Simulation summary

HSEsol predicts that monoclinic Rb2Cd3SnP4 (Cm) has a heat of formation of -0.3 eV per atom.
r2SCAN meta-GGA gives rhombohedral Ni3AgSb8 (R-3) a heat of formation of -0.1 eV per atom.
r2SCAN meta-GGA predicts that InS (Pnnm) has a frequency of the most intense Raman mode of 146 cm⁻¹, a percent area of the most intense Raman band of 59, a scattering efficiency of the strongest Raman-active phonon of 8800 ×10⁻⁹ per cm per sr, a total Raman scattering efficiency of 15000 ×10⁻⁹ per cm per sr and an average electronic contribution to the dielectric constant of 7.84.
r2SCAN meta-GGA predicts that orthorhombic CaAg2TeS4 (Imma) has an interband part of Im ε(ω) at a photon energy of 0.5 eV of 5.3, an interband part of Im ε(ω) at a photon energy of 0.75 eV of 6.6, an interband part of Im ε(ω) at a photon energy of 1 eV of 9.1, an interband part of Im ε(ω) at a photon energy of 1.25 eV of 15, an interband part of Im ε(ω) at a photon energy of 1.5 eV of 16 and an interband part of Im ε(ω) at a photon energy of 2 eV of 14.
r2SCANh gives T2-MgAl2C2 a volume of 11 Å3/atom. Experiment gives it a volume of 11.49 Å³/atom (298 K, diffraction).
r2SCAN+rVV10 gives orthorhombic Se2I2 (selenium monoiodide) (Aea2) a volume of 35 Å3/atom.
r2SCAN+rVV10 predicts that the Pmmn Cu3Al(001)/P63/mmc V2AlC(0001) interface has a work per unit area to separate the interface into two free surfaces of 4.27 J m⁻², a shortest film–substrate distance of 2.51 Å and a Φ(Cu3Al) − Φ(V2AlC) of -0.0745 eV.
r2SCAN with HSE06 band edges gives a Ta-on-Lu antisite defect (Ta_Lu) in M-type lutetium orthotantalate (C2/c) a ZPL energy for hole capture by the +1 charge state of 3.99 eV, a lattice reorganization energy λ (h⁺ capture, initial q = +1) of 0.90 eV, a mean phonon energy E_ph for capture of a hole by the +1 charge state of 74 meV, a Huang–Rhys factor S (lower bound, hole capture, q = +1) of 12.2, a classical barrier for nonradiative hole capture in charge state +1 of 2.64 eV and an E_em (radiative h⁺ capture, initial charge +1) of 3.08 eV.